## NbOCl$_{3}$ (No. 113)
r2SCAN+D4 results
volumetric mass density: 3.04 g/cm^3
E$_{compound}$ − E$_{competing}$ phases: -21 meV per atom
measured: NbOCl3 (P42/mnm): density = 3.05 g/cm³

## Sr$_{3}$Pd$_{2}$As$_{2}$ (No. 71)
r²SCAN results
volumetric mass density: 5.66 g/cm^3
E$_{compound}$ − E$_{competing}$ phases: 47 meV per atom
E$_{coh}$: 3.79 eV/atom
DOS at E$_{F}$: 0.31 per eV per atom

## Zr$_{2}$SnC MAX phase
the RPA on formation and cohesion (on PBEsol's orbitals) results
remark: from hcp Zr and white Sn
ΔE$_{f}$^RPA: -0.92 eV/atom

## Si$_{7}$As (No. 215)
r²SCAN results
phonon-limited resistivity at 300 K along the most conductive direction (r2SCAN): 32.48 uOhm cm
resistivity anisotropy ρ$_{max}$/ρ$_{min}$ (r2SCAN): 1
electrical resistivity due to phonon scattering at 77 K, calculated with Ziman's formula and the r2SCAN functional: 3.85 uOhm cm
phonon-limited temperature coefficient of resistivity α (r2SCAN, 300 K): 0.41 % per K
Drude momentum relaxation time at T = 300 K calculated with r²SCAN: 11.1 fs
r2SCAN plasma frequency: 3.68 eV

## LaOBr (No. 129)
r2SCAN+rVV10 results
shear modulus μ: 35 GPa
Young's modulus: 87 GPa

## body-centered cubic Ta, -1.5% biaxial strain parallel to (001)
GGA-PBE results
electronic DOS in a window of about ±0.2 eV centered on the Fermi energy: 1.341 states/eV per atom
mean magnitude of the group velocity on the Fermi surface: 5.900 10⁵ m/s
unscreened plasma energy averaged over polarisation directions: 8.806 eV
ab-plane unscreened plasma frequency: 8.913 eV
c-axis unscreened plasma energy: 8.588 eV
orientationally averaged ρλ figure of merit: 4.257 10⁻¹⁶ Ω m²
measured: unstrained Ta (Im-3m): plasma energy = 7.2 eV (295 K, Drude fit), plasma energy = 6.2 eV

## HfTaNb$_{2}$C$_{4}$ (No. 119)
GGA-PBEsol results
average volume per atom: 11.3 A^3/atom

## Sb2Te2Se (R3m)
r2SCAN+D4 results
total magnetic moment per atom: 0.00 μB/atom

## Pt7Sb (Fm-3m)
GFN1-xTB (tight binding) results
average volume per atom: 15.8 A^3/atom

## BaAgFeIrO$_{6}$ (No. 146)
r2SCAN+U results
ΔE$_{f}$: -1.43 eV/atom

## B2 WMo
PET-OMat-S (machine-learned potential) results
average volume per atom: 16.0 A^3/atom

## SrCaAu$_{2}$ (No. 225), wavelength: 633, thickness: 10
GGA-PBEsol results
plasma energy (minimum over polarisation directions): 6.11 eV
intermediate-to-maximum principal plasma frequency ratio: 1
R(633 nm): 46 %
−ε′/ε″ (633 nm): 0.53
L* colour parameter: 65
red–green coordinate a*: 16